Computed values

cubic TiMo3 (space group Pm-3n) by PET-OMat-S (machine-learned potential) -> lowest optical phonon at the zone centre (negative if imaginary) 118.7 cm⁻¹
TiNbMoC2 (space group R3m) by PET-OMat-S (machine-learned potential) -> lowest optical phonon at the zone centre (negative if imaginary) 137.1 cm⁻¹
orthorhombic AlMo3 (space group Immm) by PET-OMat-S (machine-learned potential) -> lowest optical phonon at the zone centre (negative if imaginary) 150.4 cm⁻¹
tetragonal ZnCa2As2 (space group I4/mmm) by PET-OMat-S (machine-learned potential) -> lowest optical phonon at the zone centre (negative if imaginary) 38.93 cm⁻¹
CsBi2 (space group Fd-3m) by DFT-PBEsol -> lowest optical phonon at the zone centre (negative if imaginary) 48.55 cm⁻¹
tetragonal In2NAs (space group P-4m2) by DFT-PBEsol -> lowest optical phonon at the zone centre (negative if imaginary) 71.85 cm⁻¹
trigonal Zn2HgSe2Te (space group P3m1) by PET-OMAD-S (machine-learned potential) -> lowest optical phonon at the zone centre (negative if imaginary) 25.83 cm⁻¹
tetragonal Al2CuNi (space group P4/mmm) by DFT (LDA) -> lowest optical phonon at the zone centre (negative if imaginary) 155.8 cm⁻¹
hexagonal ZrHf3N4 (space group P-6m2) by DFT-PBEsol -> lowest optical phonon at the zone centre (negative if imaginary) 93.90 cm⁻¹, resistivity from phonons at 300 K (in the basal plane) 26.66 μΩ cm, resistivity from phonons at 300 K (along c) 7.392 μΩ cm, electron-phonon coupling constant λ 0.358, electrons' mean free path at 300 K 9.498 nm
tetragonal AlCuAgZr (space group P4mm) by DFT-PBEsol -> lowest optical phonon at the zone centre (negative if imaginary) 128.1 cm⁻¹
Al2GaN3 (space group Immm) by DFT-PBEsol -> lowest optical phonon at the zone centre (negative if imaginary) 192.2 cm⁻¹, mean lattice thermal conductivity at 300 K 24.76 W/(m K), mean lattice thermal conductivity at 300 K with a single isotope of each element 24.93 W/(m K)
trigonal AlCuNi (space group P3m1) by DFT-PBEsol -> lowest optical phonon at the zone centre (negative if imaginary) 111.7 cm⁻¹, resistivity from phonons at 300 K (in the basal plane) 8.865 μΩ cm, resistivity from phonons at 300 K (along c) 6.215 μΩ cm, electron-phonon coupling constant λ 0.218, electrons' mean free path at 300 K 11.85 nm
tetragonal BaO2, uniaxial strain ∥ [100]: -1% by DFT-PBEsol -> lowest optical phonon at the zone centre (negative if imaginary) 166.1 cm⁻¹, mean electronic relative permittivity 3.673, long-wavelength refractive index (mean over directions) 1.916 [experimental value: unstrained BaO2 (I4/mmm): refractive index = 1.85 (at 589 nm, greatest principal value)]
tetragonal AlRu2Ta3 (space group P4/mmm) by PET-OMat-S (machine-learned potential) -> lowest optical phonon at the zone centre (negative if imaginary) 75.75 cm⁻¹
breithauptite (NiSb) (space group P63/mmc), uniaxial strain ∥ [0001]: -3% by DFT-PBEsol -> lowest optical phonon at the zone centre (negative if imaginary) 129.9 cm⁻¹, resistivity from phonons at 300 K (in the basal plane) 8.462 μΩ cm, resistivity from phonons at 300 K (along c) 12.31 μΩ cm, electron-phonon coupling constant λ 0.334, electrons' mean free path at 300 K 11.00 nm
zinc blende BP (space group F-43m), uniaxial strain ∥ [111]: -1% by DFT-PBEsol -> lowest optical phonon at the zone centre (negative if imaginary) 815.0 cm⁻¹, mean lattice thermal conductivity at 300 K 526.1 W/(m K), lattice thermal conductivity across the c axis at 300 K 514.8 W/(m K), lattice thermal conductivity along the c axis at 300 K 548.7 W/(m K), mean lattice thermal conductivity at 300 K with a single isotope of each element 592.1 W/(m K) [experimental value: unstrained BP (F-43m): thermal conductivity = 350 W/(m K) (300 K); unstrained BP (zincblende, F-43m): thermal conductivity = 4.6 W/(cm K)]